crystal; symmetry; system; theory; remark; result; measured
Zn₄P₆N₁₂Te; No. 217; -; DFT-r2SCAN; -; "average vibrational frequency of the zinc atoms 179 cm⁻¹; average vibrational frequency of the phosphorus atoms 588 cm⁻¹; average vibrational frequency of the nitrogen atoms 671 cm⁻¹; average vibrational frequency of the tellurium atoms 126 cm⁻¹"; -
RbMn2PuI8; P-3; -; r2SCAN+U; -; "ΔE_hull 60 meV per atom; ρ 4.51 g/cc"; -
SrLaMgTaO₆; No. 7; -; DFT-r2SCAN; without LO-TO splitting; highest phonon wavenumber at q = 0 (without LO–TO splitting) 783 cm⁻¹; -
LuWO₄Cl; No. 12; -; DFT-r2SCAN; -; "ΔE_hull 5 meV per atom; cohesive energy of the solid 6.36 eV atom⁻¹; ρ 6.49 g/cc; formation enthalpy with spin-orbit coupling -2.784 eV atom⁻¹"; -
Dy₃Rh₄Ge₁₃(111) slab; No. 223; -; DFT-r2SCAN; -; surface energy σ 1.14 J/m2; -
W3Se2S4; P3m1; -; DFT-HSE06; -; calculated energy gap 1.37 eV; -
EuGa₂Br₈; No. 12; -; r2SCAN+rVV10; -; "europium electric field gradient (Vzz) 7.77 ×10²¹ V/m²; Eu-site field-gradient asymmetry parameter 0.94; magnitude of the Eu quadrupole coupling constant 170 MHz; highest-frequency Eu NQR line 45.3 MHz; gallium electric field gradient (Vzz) -3.68 ×10²¹ V/m²; Ga-site field-gradient asymmetry parameter 0.21"; -
Bi2O2S; Pnnm; O vacancy; r2SCAN with HSE06 band edges; further charges may be stable; "(+2/0) transition level above the valence band 1.45 eV; (+2/0) transition level below the conduction band 0.13 eV"; -
Ba₂LaNbO₆; No. 87; -; r2SCAN shifted to the HSE06 gap; -; "direct absorption onset at α = 1 μm⁻¹ 4.85 eV; calculated E_onset − Eg 0.28 eV; direct absorption onset at α = 10 μm⁻¹ 5.38 eV; 589 nm absorption coefficient due to k-conserving transitions 0.00 per μm; ideal PCE at 0.5 μm absorber thickness (direct transitions only) 0.0 %"; -
Y4Ni6Al23; C2/m; -; DFT-r2SCAN; -; "number of electrons in occupied 4d states per Y atom 2.4; Y 4d-band center vs. EF (occupied states) -2.50 eV; number of electrons in occupied 3d states per Ni atom 8.9; Ni 3d-band center vs. EF (occupied states) -2.79 eV; number of electrons in occupied 3p states per Al atom 2.2; Al 3p-band center vs. EF (occupied states) -3.85 eV"; -
cubic perovskite CsMnCl₃; -; -; r2SCAN+U+rVV10; -; "average Bader volume of Cs 34.4 Å3; average Bader volume of Mn 11.3 Å3; average Bader volume of Cl 28.8 Å3"; -
ordered Hf₁.₅Ti₀.₅Sb(011) slab; No. 71; terminated by half a plane of Sb over Hf; DFT-r2SCAN; -; E_vac − EF 4.14 eV; -
SrLa₃Ti₄O₁₂; No. 1; -; DFT-HSE06; -; calculated energy gap 1.57 eV; -
Zr₂BeSi₂As₂(112) slab; No. 115; -; DFT-PBEsol; -; E_vac − EF 4.43 eV; -
ZrSeS; No. 156; -; DFT-HSE06; -; calculated energy gap 1.32 eV; ZrSeS (alloy, P-3m1): band gap = 1.32 eV (optical absorption)
Nb₃Ru₅B₂; No. 127; conduction electrons; r2SCAN + spin-orbit coupling; The undoped crystal's own electrons and holes change the coefficient by 10 μV/K or more up to 10²¹ per cm³ at 300 K, up to 10²¹ at 600 K and up to 10²¹ at 900 K, and the second set's often at heavier doping and lower temperature too. Those values, of which some even have their sign reversed, hang on the overlap, and on giving electrons and holes the same relaxation time. r2SCAN can close a real gap; maximum S²σ/τ at 900 K 0.0050 ×10¹⁰ W/(m K² s); -
Sr3SnS4; R3m; -; DFT-r2SCAN; -; ΔEf -1.97 eV atom⁻¹; -
ordered Zr₀.₅Ti₀.₅Te₂; No. 10; substitutional Ni impurity at the Ti site, 1 of 4 replaced; DFT-r2SCAN; -; D(E) averaged from about 0.4 eV below to about 0.4 eV above EF 0.451 states/eV per atom; -
Cs₂WO₂F₄; No. 12; -; r2SCAN+D3(BJ)-ATM; -; ΔEf -2.79 eV atom⁻¹; -
Ti₆CrGa₂; No. 189; -; DFT-r2SCAN; -; density of electronic states at εF 0.62 per eV per atom; -
BaAgNbSe₄; No. 11; -; r2SCAN+rVV10; -; "DOS effective mass md* of the conduction band 4.8 mₑ; conduction band effective density of states Nc at 300 K 2.6e+20 per cm³; gap to the next-higher conduction band 0.00 eV; hole effective mass 1.4 mₑ; DOS effective mass m*_DOS (holes) 1.9 mₑ; effective density of states at the valence band edge at 300 K 6.4e+19 per cm³"; -
CsSmS₂; No. 166; p-type conduction; DFT-HSE06; -; "thermoelectric power (TEP) at 600 K with doping of 1e+18 per cubic centimetre 694 uV/K; thermoelectric power (TEP) at 600 K with doping of 1e+19 per cubic centimetre 496 uV/K; thermoelectric power (TEP) at 600 K with doping of 1e+20 per cubic centimetre 303 uV/K; thermoelectric power (TEP) at 600 K with doping of 1e+21 per cubic centimetre 147 uV/K"; -
AgMgZnF6; C2/c; at 300 K; DFT-r2SCAN; -; "cutoff frequency for 50% of the phonon heat transport 56 cm⁻¹; cutoff frequency for 90% of the phonon heat transport 154 cm⁻¹"; -
CsPr(CO₃)₂; No. 2; -; DFT-r2SCAN; -; "stiffness matrix element C45 2.6 GPa; stiffness matrix element C46 0.7 GPa; stiffness matrix element C56 -5.8 GPa"; -
C₈H₁₃NO₃S; No. 4; -; r2SCAN+rVV10; -; "nitrogen electric field gradient (Vzz) -12.1 ×10²¹ V/m²; N-site field-gradient asymmetry parameter 0.22; magnitude of the N quadrupole coupling constant 5.96 MHz; highest-frequency N NQR line 4.80 MHz; sulfur electric field gradient (Vzz) 5.88 ×10²¹ V/m²; S-site field-gradient asymmetry parameter 0.61"; -
MoCu₅; No. 65; lattice parameters set to MoNi₅ values; SevenNet-0 (machine-learned potential); -; lowest optical phonon frequency at Γ (imaginary shown as negative) 144.0 cm⁻¹; -
WTa₂V₃C₃; No. 156; -; DFT (LDA); -; ΔEf -0.47 eV atom⁻¹; -
Cs₄LaCe₃S₈; No. 166; -; r2SCAN+rVV10; -; magnetization 0.069 T; -
amorphous Zn60In24W16 oxide; -; -; r2SCAN+rVV10; a learned potential made the glass; mass density 6.40 g/cc; -
PdSeO₃; No. 11; p-type conduction; HSE06 + spin-orbit coupling; -; "thermoelectric power (TEP) at 300 K with doping of 1e+18 per cubic centimetre 616 uV/K; thermoelectric power (TEP) at 300 K with doping of 1e+19 per cubic centimetre 419 uV/K; thermoelectric power (TEP) at 300 K with doping of 1e+20 per cubic centimetre 228 uV/K; thermoelectric power (TEP) at 300 K with doping of 1e+21 per cubic centimetre 78 uV/K"; -
Yb₅Cu₂Cd; No. 140; -; DFT-r2SCAN; -; ΔEf -0.24 eV atom⁻¹; -
amorphous W₅₀Si₁₁N₃₉ (at.%); -; -; DFT-r2SCAN; "a learned potential made the glass; this method failed its lab check"; thermal conductivity κ at 600 K 5.39 W/(m K); -